First-principles data

1. Rb$_2$AgYF$_6$ in Fm$\bar{3}$m: SCAN+rVV10 calculated energy gap 3.1 eV
2. La$_8$RhIn$_2$ in C2/m: r2SCAN meta-GGA ρ × λ (worst axis) 35.8 ×10⁻¹⁶ Ω m²
3. Ba$_4$HfP$_4$ in P$\bar{4}$3n: r2SCAN+rVV10 minimum hafnium–phosphorus bond distance d$_{min}$ 2.49 Å, minimum barium–phosphorus bond distance d$_{min}$ 3.22 Å
4. ordered In$_{0.25}$Ga$_{0.375}$Al$_{0.375}$As in P3m1: r2SCANh calculated smallest valence-to-conduction band gap at the same k-point 1.257 eV
5. delafossite PdCoO$_2$, (0001)-plane biaxial strain: -1.2%: PET-MAD-S 1.6 (machine-learned potential) (remark: without LO-TO splitting) maximum zone-center phonon frequency (no LO-TO splitting) 704 cm⁻¹; vs experimental value: unstrained PdCoO2 (delafossite, R-3m): highest zone-centre phonon 730 cm⁻¹ (single crystal)
6. VTiSiGe$_3$ in C2: HSE12+SOC calculated energy gap 0.0 eV
7. CoPt$_4$Ni in P4/mmm, +2.25% strain applied along the [100] axis: PBEsol+DMFT largest persistent d-electron local moment in the paramagnet 1.335 μB, largest instantaneous d-shell moment m$_{inst}$ 1.806 μB, m*/m$_{band}$ 2.115
8. YLu$_3$Cu$_4$C$_4$ in Cmmm: HSE06 hybrid DFT (remark: doubtful: it includes the strain energy of another functional's geometry) configurational energy (I$\bar{4}$2m ordering taken as zero) 0.877 meV per atom
9. HfSnO4 in I-4m2: r2SCAN meta-GGA elastic tensor component C$_{11}$ 339 GPa, elastic tensor component C$_{12}$ 99.1 GPa, elastic tensor component C$_{13}$ 139 GPa, elastic tensor component C$_{33}$ 235 GPa, elastic tensor component C$_{44}$ 29.7 GPa, elastic tensor component C$_{66}$ 40.0 GPa
10. Zn3NbAu4 in P4/mmm: GGA-PBEsol (remark: without LO-TO splitting) maximum zone-center phonon frequency (no LO-TO splitting) 191 cm⁻¹
11. Ba2Cu7(AsO4)6 in P-1: r2SCAN+U largest site-resolved magnetic moment 0.74 μB, magnetisation μ$_{0M}$ 0.02 T, energetic preference for ferromagnetism over the lowest-lying alternative ordering -8 meV per magnetic atom
12. SrCuOSe in P63mc: HSE06 hybrid DFT calculated band gap in one spin channel 3.13 eV